{"compound": "YCo4B", "space_group": "P6/mmm", "expt.": "net moment = 0.47 μB/atom (with saturation not fully attained at 9 T, at a low temperature, by magnetisation measurements, on a polycrystal)", "method": "DFT-r2SCAN", "remark": "the magnetic order is undecided", "total magnetic moment per atom [μB per atom]": 0.80}
{"compound": "Y2Fe3Rh", "space_group": "P6_3/mmc", "method": "DFT-r2SCAN", "total magnetic moment per atom [μB per atom]": 1.14}